First-principles data

## B-diniobium pentoxide in C2/c
r2SCAN results
lattice constant a: 12.80 angstrom
b: 4.890 angstrom
lattice constant c: 5.576 angstrom
ρ: 5.226 g/cm3
average nearest-neighbor distance: 1.859 angstrom
β angle of the conventional unit cell: 104.6 degrees
expt.: a = 12.73 Å (crystal structure determination, on the paper's own axes), density 5.29 g/cm³ (B, X-ray)

## Pa(SO4)2Br in P-3m1
r2SCAN results
E above hull: 0.0 meV/atom
crystal binding energy relative to isolated atoms: 4.93 eV atom⁻¹
ρ: 4.53 g/cm3
SOC-corrected formation energy: -1.908 eV atom⁻¹

## anatase titanium(IV) oxide, N_O-V_O pair
r2SCAN results
remark: N_O–v_O(+1) is lower with its parts further apart; a level of N_O–v_O may be missing
E_bind (> 0 is attractive) for (N_O-V_O)⁺ formed from N_O⁻ + V_O²⁺: 0.35 eV

## W2Ca3N6 in I4/mmm, n-type conduction
r²SCAN + spin-orbit coupling results
remark: The undoped crystal's own electrons and holes change the coefficient by 10 μV/K or more up to 10²⁰ per cm³ at 300 K, up to 10²¹ at 600 K and up to 10²¹ at 900 K, and the second set's often at heavier doping and lower temperature too. Those values, of which some even have their sign reversed, hang on the overlap, and on giving electrons and holes the same relaxation time. r2SCAN can close a real gap. HSE06 gives these bands no gap
absolute Seebeck coefficient S(T = 300 K) at doping level N = 1e+18 cm⁻³: 3 μV/K
absolute Seebeck coefficient S(T = 300 K) at doping level N = 1e+19 cm⁻³: 3 μV/K
absolute Seebeck coefficient S(T = 300 K) at doping level N = 1e+21 cm⁻³: -1 μV/K